Computed values

With MACE-MPA-0 (machine-learned potential), we obtain for LaY2LuO6 (P3m1) a lowest optical-branch frequency at the BZ center (negative for an imaginary mode) of 61.61 cm⁻¹.
Calculations on wurtzite AlN with PBEsol yield a lowest optical-branch frequency at the BZ center (negative for an imaginary mode) of 234.4 cm⁻¹, an average lattice thermal conductivity at room temperature of 309.9 W m⁻¹ K⁻¹, a 300 K lattice thermal conductivity (LTC) transverse to the c axis of 320.9 W m⁻¹ K⁻¹, a κL,c(300 K) of 287.8 W m⁻¹ K⁻¹ and an isotopically pure lattice thermal conductivity κ_pure at room temperature, averaged over x, y and z of 310.2 W m⁻¹ K⁻¹. As measured, it has a thermal conductivity of 180 W/(m K) (ceramic, sintered) and a thermal conductivity of 285 W/(m K) (295 K).